First-principles data

Hf5Si3 on Si(111), with segregated B / r²SCAN with HSE06 band edges (remark: this method failed its lab check) / barrier height ΦBn: 0.44 eV / barrier height ΦBp: 0.68 eV
MoNi2 in Cmcm / MS1 / calculated band gap: 0.0 eV
tetragonal Li2CaGeO4 in I-42m, #121, lithium antisite on the germanium site, optimal growth conditions for forming the defect / r²SCAN with HSE06 band edges / midgap formation energy: 2.69 eV
orthorhombic PbSc2S4 in Pnma, #62 / r2SCAN meta-GGA / energy above the hull (EAH): 0.0 meV/atom / energy of cohesion: 5.01 eV/atom / theoretical density: 4.65 g cm⁻³ / energy of formation including the spin-orbit interaction: -1.724 eV/atom [observed: PbSc2S4 (orthorhombic): density = 4.711 g/cm³ (X-ray density)]
orthorhombic Ba5P2OSe in Cmc2_1, #36 / r²SCAN+rVV10 shifted to the HSE06 gap / long-wavelength refractive index: 2.60 / ε_inf: 6.76 / real refractive index (589 nm): 2.97 / birefringence in the long-wavelength limit: 0.065 / birefringence at 589 nm: 0.180 / absorption threshold for vertical transitions at α = 1 μm⁻¹: 1.30 eV
rhombohedral MgNiF6 in R-3, #148, evaluated at temperature T = 300 K / r²SCAN+U / median phonon mean free path for heat conduction: 37 nm / median group velocity of heat-carrying phonons: 3.4 km s⁻¹ / median relaxation time of heat-carrying phonons: 10 ps
tetragonal MgV4Ru5 in P4/mmm, #123 / r2SCAN meta-GGA / interband imaginary permittivity ε″ at 3 eV: 30 / interband imaginary permittivity ε″ at 5 eV: 11
orthorhombic Pt4Ag in Immm, #71 / r2SCAN meta-GGA / nearest-neighbour spacing d(Pt–Pt): 2.76 angstrom / nearest-neighbour spacing d(Ag–Ag): 2.78 angstrom
AlB2-type CrB2 in P6/mmm, #191, biaxially strained by +1.5% in the (0001) plane / PBEsol+DMFT / largest long-lived d-shell local moment in the paramagnetic state: 0.710 μ_B / largest equal-time local magnetic moment of any d shell: 2.000 μ_B / mass enhancement factor: 1.724
orthorhombic C6H10N2O4 in Ibam, #72, under 1.5 GPa pressure / CHGNet 0.3.0+D3(BJ) (machine-learned potential) / average volume per atom: 7 Å^3/atom [observed: C6H10N2O4 (Ibam) at ambient pressure: volume = 8.17 Å³/atom (293 K, diffraction)]
amorphous Ge0.22Sb0.43Te0.35 / r²SCAN+rVV10 (remark: a learned potential made the glass) / mass per unit volume: 5.83 g cm⁻³
monoclinic ScNbS4 in C2/m, #12, holes / r²SCAN + spin-orbit coupling (remark: The undoped crystal's own electrons and holes change the coefficient by 10 μV/K or more up to 10²⁰ per cm³ at 300 K, up to 10²⁰ at 600 K and up to 10²⁰ at 900 K, and the second set's often at heavier doping and lower temperature too. Those values, of which some even have their sign reversed, hang on the gap, and on giving electrons and holes the same relaxation time. r2SCAN usually makes a gap too narrow. HSE06 gives these bands a gap of 0.32 eV) / Seebeck coefficient (1e+18 cm⁻³ doping, 300 K): -19 uV/K / Seebeck coefficient (1e+19 cm⁻³ doping, 300 K): 18 uV/K / Seebeck coefficient (1e+20 cm⁻³ doping, 300 K): 132 uV/K / Seebeck coefficient (1e+21 cm⁻³ doping, 300 K): 47 uV/K